Computed values

* CoSr$_{2}$Si$_{2}$O$_{7}$ [P$\bar{4}$2$_{1}$m, #113]: DFT-HSE06 sizes of the largest moments within atomic spheres (Co) 2.52 μB [experimental value: ordered moment 2.94 μB (single crystal, for Co, 2.3 K, single-crystal neutron diffraction)]